crystal  symmetry  system  theory  cell volume per atom [Å³ per atom]  observed
monoclinic GaSSb3Se3Te2  No. 8  -  PET-OMAD-S+D3(BJ) (machine-learned potential)  25.2  -
monoclinic AgMg4Sn  No. 15  -  DFT-r2SCAN  22.1  -
monoclinic As3La6Se2Te  No. 12  -  r²SCAN+rVV10  29.7  -
NiAs-type IrSn  -  +0.75% (11-20) biaxial strain  DFT-HSE06  19.4  unstrained IrSn (P63/mmc): volume = 19.05 Å³/atom (diffraction)
orthorhombic HfLi2Rb2Se4  No. 21  -  DFT-r2SCAN  30.0  -
tetragonal CaO6SrTi2  No. 121  -  rigid-ion Morse (force field)  11.7  -
monoclinic CoCuF7Sc  No. 14  -  r²SCAN+U  12.3  -
orthorhombic hafnium digermanide  No. 63  ε_[001] = +2%, uniaxial  CHGNet 0.3.0 (machine-learned potential)  18.3  unstrained HfGe2 (Cmcm): volume = 18.03 Å³/atom (diffraction)
trigonal Ba3CaO9Pu2  No. 150  -  r²SCAN+U  16.4  -
orthorhombic Fr2NiSe2  No. 71  -  r²SCAN+rVV10  31.6  -
orthorhombic Cu2MgSc  No. 71  -  DFT-r2SCAN  16.0  -
hexagonal Al3Ta4  No. 191  -  DFT-r2SCAN  16.6  -
trigonal KLiMgTe2  No. 156  -  vdW-DF3-opt2  30.8  -
orthorhombic BaCr2O4  No. 59  -  r²SCAN+U  13.5  volume = 13.37 Å³/atom (diffraction)
monoclinic ZnZr2  No. 12  -  PET-OMat-S (machine-learned potential)  20.5  -
triclinic Ba2S6Sc2Sn  No. 2  -  DFT-r2SCAN  25.8  -
monoclinic Pt2S2Se4Zr  No. 12  -  r²SCAN+rVV10  22.0  -
monoclinic Cs3Pu2Se6U  No. 12  -  r²SCAN+rVV10  33.8  -
MnAl2(PO4)2(OH)2·8H2O  P-1  -  r²SCAN+U  8.2  volume = 8.25 Å³/atom (diffraction)
ScHf3Ti2  P-62m  -  DFT-r2SCAN  21.1  -
MgW0.5Mo0.5O4  No. 13  random mixed crystal  DFT-r2SCAN  10.9  -
tetragonal AsBrCa3Cl2  No. 123  -  GAM  29.2  -
hexagonal Bi2GeTi6  No. 189  -  DFT-r2SCAN  18.8  -
orthorhombic Mg2Sb2Zn  No. 72  -  PET-OMat-S (machine-learned potential)  24.4  -